First-principles data

MgTi4Te8 in R-3m / HSE06 hybrid DFT / theoretical VBM–CBM gap 0.00 eV
Cs$_{2}$SnBr$_{5}$Cl in I4mm / HSE06 hybrid DFT / theoretical VBM–CBM gap 2.46 eV
In3Se2S2 in C2/m / DFT-LDA / theoretical VBM–CBM gap 0.00 eV
Sr$_{2}$Pd$_{4}$Sn$_{3}$Sb in P$\bar{4}$m2 / r2SCAN meta-GGA / theoretical VBM–CBM gap 0.00 eV
AgZn$_{2}$AlSe$_{4}$ in I$\bar{4}$2m / r2SCAN meta-GGA / theoretical VBM–CBM gap 1.66 eV
Sr2CuCrO3S in Pmmn, spins parallel / HSE06 hybrid DFT (remark: doubtful) / theoretical VBM–CBM gap 2.56 eV
YCuSTe in P2$_{1}$/c, +1.5% shear strain between [010] and [100] / WC / theoretical VBM–CBM gap 0.51 eV
A15 Nb$_{3}$Rh / MS2 / theoretical VBM–CBM gap 0.00 eV; vs experiment: band gap 0 eV (a metal, no gap)
AlBN$_{2}$ in R3m, -1.5% uniaxial strain along [0001] / AM05 / theoretical VBM–CBM gap 2.96 eV
Mg$_{2}$Sc$_{3}$GaO$_{8}$ in R$\bar{3}$m / HSE06 hybrid DFT / theoretical VBM–CBM gap 5.46 eV
Cu$_{2}$ScF$_{8}$ in C2/m / HSE06 hybrid DFT / theoretical VBM–CBM gap 0.00 eV
cubic silver tungstate, on the r2SCAN structure / DD-RSH-CAM with spin-orbit coupling / theoretical VBM–CBM gap 4.54 eV; vs experiment: band gap 3.21 eV (powder, diffuse reflectance)
Mo$_{2}$Sn$_{3}$S$_{6}$Se$_{4}$ in P3m1, on the lattice of V2Sn3S6Se4 / r2SCAN+rVV10 / theoretical VBM–CBM gap 0.00 eV
LaInGeSe$_{4}$ in P2$_{1}$ / HSE06 hybrid DFT / theoretical VBM–CBM gap 1.54 eV
Co15SiB16 in Cm / r2SCAN meta-GGA / theoretical VBM–CBM gap 0.00 eV
Fe$_{3}$Ir$_{4}$Ga in P4/mmm / WC / theoretical VBM–CBM gap 0.00 eV